## Ta3Mn8Al [P3m1]
r²SCAN results
largest spin moment within a sphere: 2.63 μB

## SrLaVO4 [Cc]
r²SCAN+U results
largest spin moment within a sphere: 1.42 μB
best other order less best altermagnet: -19 meV per magnetic atom

## FeTaNbO6 [P42nm]
r²SCAN+U results
largest spin moment within a sphere: 3.49 μB
best other order less best altermagnet: -4.6 meV per magnetic atom

## Cd2Os2O7 [Fd-3m]
r²SCAN results
largest spin moment within a sphere: 1.07 μB
best other order less best altermagnet: -24 meV per magnetic atom
expt.: ordered moment 0.59 μB (cubic pyrochlore, powder, for Os, neutron diffraction)

## KPbPdF6 [Imma]
r²SCAN results
largest spin moment within a sphere: 0.56 μB
best other order less best altermagnet: -0.8 meV per magnetic atom

## MnHCl4 [C2/c]
r²SCAN+U+rVV10 results
largest spin moment within a sphere: 3.74 μB

## MgCrRu2 [P4/mmm]
r²SCAN results
largest spin moment within a sphere: 1.22 μB

## CeMn2Ge2 [I4/mmm]
r²SCAN results
largest spin moment within a sphere: 3.65 μB